| formula | cell volume [Å³], measured |
|---|---|
| TlCaBa2Cu2O7 (1122, tetragonal, P4/mmm, 13 atoms per cell, ceramic, 298 K, powder x-ray diffraction) | 189 |
| SmAgSb2 (P4/nmm, Z = 2, polycrystal, quoted from Sologub et al.) | 196 |
| CaCu2Ge2 (I4/mmm, Z = 2) | 175 |
| H5IO6 (P21/c, Z = 4, diffraction) | 446 |
| K3SiTe3 (C2/m, 28 atoms per cell, diffraction) | 1040 |
| KBa4Sb3O (I4/mcm, 36 atoms per cell) | 1290 |
| CaCuSi4O10 (cuprorivaite, P4/ncc, 64 atoms per cell) | 806 |
| ZnO (zincite, P63mc, Z = 2) | 47 |
| NaV2O5 (Pmmn, 16 atoms per cell, 295 K, diffraction) | 196 |
| Ba (bcc, Im-3m, 2 atoms per cell) | 125 |
| CaMnBi2 (P4/nmm, Z = 2, 295 K, neutron powder diffraction) | 224 |
| MgS (Fm-3m, Z = 4, diffraction) | 141 |
| YbPd (Pm-3m, Z = 1, polycrystal, 295 K) | 41 |
| CaFe2P2HO9 (Pbam, Z = 4, diffraction) | 659 |
| Nb5Ga4 (Ga4Ti5 type, P63/mcm, 18 atoms per cell) | 297 |
| Fe2Ti (Laves, MgZn2 type, P63/mmc, 12 atoms per cell, X-ray diffraction) | 153 |